Computed values

DFT (r2SCAN) predicts that Al$_{3}$CoTi$_{12}$ in P4/mmm, #123 has an electric field gradient (EFG) V$_{zz}$ at cobalt nuclei of 1.77 ×10²¹ V/m², an asymmetry parameter η of the Co EFG tensor of 0.00, an abs(C$_{Q}$) for Co of 18.0 MHz and a highest Co NQR frequency of 3.86 MHz.
r2SCAN+rVV10 predicts that amorphous Ge–Te–Se (40 at.% Ge, 45 at.% Te and 15 at.% Se) (remark: a learned potential made the glass) has a density d of 5.23 g/cc.
DFT (r2SCAN) gives CaBiTaO6 in P-31c a ΔE$_{f}$ of -2.31 eV per atom.
r2SCAN+rVV10 gives the Ta$_{2}$O$_{5}$ (100)–Cu (001) interface an interfacial spacing d of 1.92 angstrom.
DFT (r2SCAN) predicts that Co$_{4}$Ge$_{6}$Mg in I-42m, #121 has a R at λ = 450 nm of 48 %, a R at λ = 550 nm of 48 %, a R at λ = 633 nm of 46 % and a R at λ = 650 nm of 46 %.
r2SCAN+rVV10 predicts that R-3m PtCoO2(0001) on C2/c BiVO4(110) (remark: this method failed a lab check: work of separation) has a W$_{sep}$ of 2.31 J m-2.
hybrid DFT (HSE06) predicts that MoOF in C2/m has a computed minimum vertical gap between the valence and conduction bands of 2.82 eV.
r2SCAN+rVV10 predicts that Cmcm CrB(021) on P63/mmc K3P(0001) has a shortest nearest-neighbor distance across the interface of 1.92 angstrom and an interface dipole Δ of 4.29 eV.
DFT (r2SCAN) gives IrO$_{16}$Ru$_{7}$ in Immm, #71 an incompressibility of 264 GPa.
DFT (r2SCAN) predicts that Mg$_{6}$O$_{3}$Sn in P-3m1, #164 has a ρ$_{calc}$ of 3.58 g/cc, a formation energy with respect to competing phases of 212 meV atom⁻¹, a cohesive energy of 3.85 eV per atom and an electronic DOS g(E$_{F}$) of 0.16 per eV per atom.
hybrid DFT (HSE06) predicts that an Ag monovacancy in Ag$_{2}$Al$_{2}$Se$_{3}$Te in C2, #5 has a (0/−1) thermodynamic transition level above the valence band edge of 0.09 eV and a (0/−1) thermodynamic transition level below the conduction band edge of 2.10 eV.
DFT (r2SCAN) predicts that Cu$_{4}$Sr$_{3}$Zn$_{2}$ in C2/m, #12 has a product of resistivity and electron mean free path along the least favourable axis of 33.3 ×10⁻¹⁶ Ω m².
DFT (r2SCAN) gives C15 Pd$_{2}$Sr an average volume per atom of 20.2 Å3/atom. Experiment gives it a volume of 19.97 Å³/atom (diffraction).
r2SCAN+rVV10 gives I$_{6}$Na$_{2}$PuRb in R3, #146 a shortest Pu–I bond length of 3.11 angstrom, a shortest Na–I bond length of 3.14 angstrom and a shortest Rb–I bond length of 3.51 angstrom.
hybrid DFT (HSE06) predicts that trirutile nickel(II) antimonate has a max. abs. magnetic moment per Ni atom (within atomic spheres) of 1.73 μ_B. Experiment gives it an ordered moment of 1.6 μB (for Ni, 1.5 K, neutron powder diffraction).
DFT (PBEsol) predicts that Al$_{2}$C$_{3}$Ta in P-3m1, #164 (under biaxial strain of +2% in the (10-10) plane, other dimensions fixed) has a computed band gap of 0.00 eV.